Simulation summary

Q: What does HSE06 hybrid DFT give for Na3LiWO5 in P-1?
A: The computed direct gap Eg^dir is 5.05 eV, the computed band-gap energy (incl. SOC) is 4.97 eV and the computed spin-orbit-corrected direct band-gap energy is 4.97 eV.

In the lab, Na2ZnSe2 (Ibam) shows a band gap of 2.9 eV (powder, diffuse reflectance).
Task: estimate the HSE06 hybrid DFT result for Na2ZnSe2 in Ibam, #72.
Answer: computed direct gap Eg^dir 2.88 eV, computed band-gap energy (incl. SOC) 2.75 eV and computed spin-orbit-corrected direct band-gap energy 2.75 eV

Task: estimate the HSE06 hybrid DFT result for Sr3CdO4 in Cmmm, #65.
Answer: computed direct gap Eg^dir 3.73 eV

Q: What does HSE06 hybrid DFT give for C18H32CuN2O16 in P-1, #2?
A: The computed direct gap Eg^dir is 4.48 eV.

Q: What does r2SCAN meta-GGA give for BaY2ZnO5 in Pnma, #62?
A: The computed direct gap Eg^dir is 3.67 eV.

Task: estimate the HSE06 hybrid DFT result for CaTcO4 in I41/a.
Answer: computed direct gap Eg^dir 2.02 eV

Q: What does HSE06 hybrid DFT give for Na2Cd2TeO6 in C2/m, #12?
A: The computed direct gap Eg^dir is 3.09 eV.

Task: estimate the r2SCAN meta-GGA result for Cd2PbSiP4 in I-4, #82.
Answer: computed direct gap Eg^dir 0.85 eV

Q: What does HSE06 hybrid DFT give for TlSrPS4 in Pnma, #62?
A: The computed direct gap Eg^dir is 2.85 eV, the computed band-gap energy (incl. SOC) is 2.73 eV and the computed spin-orbit-corrected direct band-gap energy is 2.73 eV.

Q: What does HSE06 hybrid DFT give for Ba2BeSb2 in Ibam, #72?
A: The computed direct gap Eg^dir is 1.01 eV, the computed band-gap energy (incl. SOC) is 0.70 eV and the computed spin-orbit-corrected direct band-gap energy is 0.86 eV.

Task: estimate the HSE06 hybrid DFT result for C22H20B2F8N4 in P-1, #2.
Answer: computed direct gap Eg^dir 3.57 eV and computed band-gap energy (incl. SOC) 3.50 eV

Q: What does r2SCAN+U+rVV10 give for Tl2FeCl4 in P21?
A: The computed direct gap Eg^dir is 2.89 eV and the computed band-gap energy (incl. SOC) is 2.71 eV.